Simulation summary

HSEsol gives ZnAlPS [R3m, No. 160] a cell volume per atom of 19.8 A^3/atom.

r2SCAN+rVV10 predicts that InAlP2S8 [P222, No. 16] has a ΔE_hull of 67 meV/atom, an E_coh of 3.70 eV per atom and a ρ of 2.35 g/cc.

r2SCAN predicts that CoNi2Ir [I-4m2, No. 119] has a magnetic polarization J of 1.11 T and an electron spin polarisation at εF of -47 %.

r2SCAN predicts that GaVS2 [P-6m2, No. 187] has a maximum ρλ over the transport axes of 37.9 ×10⁻¹⁶ Ω m².

r2SCAN gives Nb6MnAs2 [P-62m] an electric field gradient Vzz at Mn of 3.82 ×10²¹ V/m², an EFG asymmetry parameter η at the Mn site of 0.02, a Mn NQCC (absolute value) of 30.5 MHz, a highest Mn NQR frequency of 9.15 MHz, an electric field gradient Vzz at As of 1.31 ×10²¹ V/m² and an EFG asymmetry parameter η at the As site of 0.01.

HSE06 gives YAl(BO3)2 [R-3] a calculated E_gap of 7.39 eV.

HSE06 gives Ba2ZrSnO6 [Fm-3m] a calculated Eg (direct) of 5.918 eV. As measured, BaZr0.5Sn0.5O3 (alloy, Pm-3m) has a band gap of 4.2 eV (UV-vis diffuse reflectance at room temperature).

HSE06 gives RbIn2Te4 [C2/m, No. 12] a calculated E_gap of 1.49 eV.